Simulation summary

When KFeO2 (Pbca) is measured, the ordered moment is 3.91 μB (for Fe, neutron powder diffraction).
Q: What does PBE+U give for KFeO2 (space group Pbca)?
A: The spin moment per Fe atom is 3.57 μB.

When FeAl (Pm-3m) is measured, the ordered moment is 0 μB (for Fe).
Task: estimate the revPBE result for B2 FeAl.
Answer: spin moment per Fe atom 1.24 μB

Task: estimate the PBE+D3 result for orthorhombic DyFeO3 (remark: 4f moments left out).
Answer: spin moment per Fe atom 3.51 μB